Crystal & Space group & experimental value & Functional & Result \\
\hline
Ba$_{2}$Zn$_{2}$As$_{2}$O & C2/m & - & r2SCAN & shear modulus 33.0 GPa; Young's modulus 82.8 GPa; Poisson's ratio σ 0.25; volumetric mass density 5.95 g cm⁻³; bulk modulus 55.3 GPa; universal anisotropy 0.47 \\
BaSrZn & I4mm & - & r2SCAN & shear modulus 11.3 GPa; Young's modulus 27.6 GPa; Poisson's ratio σ 0.22; volumetric mass density 3.95 g cm⁻³; bulk modulus 16.1 GPa; universal anisotropy 0.19 \\
Ir$_{2}$Pb$_{3}$ & R$\bar{3}$c & - & r2SCAN & shear modulus 17 GPa; Young's modulus 50 GPa \\
GdBO$_{3}$ & C2/c & GdBO3 (monoclinic pseudo-vaterite, C2/c): bulk modulus = 170 GPa (nanostructure, 300 K, synchrotron powder XRD in diamond anvil cell) & r2SCAN & shear modulus 95.2 GPa; Young's modulus 241 GPa; Poisson's ratio σ 0.27; volumetric mass density 6.34 g cm⁻³; bulk modulus 169 GPa; universal anisotropy 0.17 \\
Mg$_{2}$Si$_{2}$As$_{3}$P & C2 & - & r2SCAN & shear modulus 34 GPa; Young's modulus 87 GPa \\
BaCa$_{2}$Ga$_{2}$ & C2/m & - & r2SCAN & shear modulus 15.6 GPa; Young's modulus 39.1 GPa; Poisson's ratio σ 0.26; volumetric mass density 3.45 g cm⁻³; bulk modulus 26.7 GPa; universal anisotropy 0.69 \\
MnCo$_{4}$Ge$_{6}$ & I$\bar{4}$2m & - & r2SCAN & shear modulus 73 GPa; Young's modulus 187 GPa \\
SrSc2O4 & C2/c & SrSc2O4 (Pnma): density = 4.59 g/cm³ & r2SCAN & shear modulus 65.8 GPa; Young's modulus 170 GPa; Poisson's ratio σ 0.29; volumetric mass density 4.28 g cm⁻³; bulk modulus 134 GPa; universal anisotropy 0.36 \\
Ti$_{5}$TaIr$_{2}$ & P$\bar{4}$m2 & - & r2SCAN & shear modulus 55.0 GPa; Young's modulus 150 GPa; Poisson's ratio σ 0.37; volumetric mass density 10.5 g cm⁻³; bulk modulus 190 GPa; universal anisotropy 0.65 \\
Ca$_{2}$FeVO$_{6}$ & P2$_{1}$/c & - & r2SCAN+U & shear modulus 97.8 GPa; Young's modulus 249 GPa; Poisson's ratio σ 0.27; volumetric mass density 4.32 g cm⁻³; bulk modulus 183 GPa; universal anisotropy 0.07 \\
VSb3(PO4)6 & P1 & - & r2SCAN+U & shear modulus 49.4 GPa; Young's modulus 119 GPa; Poisson's ratio σ 0.21; volumetric mass density 3.68 g cm⁻³; bulk modulus 67.5 GPa; universal anisotropy 0.51 \\
Fe$_{3}$Al & Pm$\bar{3}$n & - & r2SCAN & shear modulus 43 GPa \\
La2MgNiO6 & R-3 & - & r2SCAN+U & shear modulus 76.4 GPa; Young's modulus 199 GPa; Poisson's ratio σ 0.30; volumetric mass density 6.65 g cm⁻³; bulk modulus 168 GPa; universal anisotropy 0.56 \\
Pt$_{12}$Zn$_{3}$Ge & P4/mmm & - & r2SCAN & shear modulus 72.6 GPa; Young's modulus 197 GPa; Poisson's ratio σ 0.36; volumetric mass density 18.2 g cm⁻³; bulk modulus 235 GPa; universal anisotropy 0.48 \\
Ti$_{2}$VGe$_{6}$ & C222 & - & r2SCAN & shear modulus 106 GPa; Young's modulus 250 GPa; Poisson's ratio σ 0.18; volumetric mass density 7.02 g cm⁻³; bulk modulus 131 GPa; universal anisotropy 0.11 \\
Sc$_{2}$Au$_{3}$In & P$\bar{3}$m1 & - & r2SCAN & shear modulus 28.8 GPa; Young's modulus 79.3 GPa; Poisson's ratio σ 0.38; volumetric mass density 11.4 g cm⁻³; bulk modulus 107 GPa; universal anisotropy 2.2 \\
Sr$_{3}$Ga$_{3}$Ge$_{2}$SbO$_{14}$ & P321 & - & r2SCAN & shear modulus 46.7 GPa; Young's modulus 122 GPa; Poisson's ratio σ 0.31; volumetric mass density 5.13 g cm⁻³; bulk modulus 106 GPa; universal anisotropy 0.23 \\
Mn3Ga4 & C2/m & - & r2SCAN & shear modulus 55.7 GPa; Young's modulus 135 GPa; Poisson's ratio σ 0.22; volumetric mass density 6.95 g cm⁻³; bulk modulus 79.4 GPa; universal anisotropy 0.19 \\
RhIr2 & I4/mmm & - & r2SCAN & shear modulus 214 GPa; Young's modulus 531 GPa; Poisson's ratio σ 0.24; volumetric mass density 19.2 g cm⁻³; bulk modulus 345 GPa; universal anisotropy 0.17 \\
Ca$_{2}$CoNbO$_{6}$ & P2$_{1}$/c & - & r2SCAN+U & shear modulus 107 GPa; Young's modulus 271 GPa; Poisson's ratio σ 0.27; volumetric mass density 4.94 g cm⁻³; bulk modulus 192 GPa; universal anisotropy 0.13 \\
Hf$_{4}$Pd & I4/mmm & - & r2SCAN & shear modulus 48.2 GPa; Young's modulus 127 GPa; Poisson's ratio σ 0.32; volumetric mass density 13.2 g cm⁻³; bulk modulus 115 GPa; universal anisotropy 1.6 \\
CaLa$_{5}$Y$_{4}$ & P4/mmm & - & r2SCAN & shear modulus 19.1 GPa; Young's modulus 46.9 GPa; Poisson's ratio σ 0.23; volumetric mass density 4.88 g cm⁻³; bulk modulus 28.6 GPa; universal anisotropy 1.5 \\
Pb2Mn2CrO9 & P-1 & - & r2SCAN+U & shear modulus 34.1 GPa; Young's modulus 87.5 GPa; Poisson's ratio σ 0.28; volumetric mass density 6.51 g cm⁻³; bulk modulus 58.0 GPa; universal anisotropy 1.9 \\
Ba$_{6}$Pd$_{2}$Ag & P$\bar{3}$1m & - & r2SCAN & shear modulus 8.2 GPa; Young's modulus 21.2 GPa; Poisson's ratio σ 0.29; volumetric mass density 4.48 g cm⁻³; bulk modulus 17.1 GPa; universal anisotropy 0.03 \\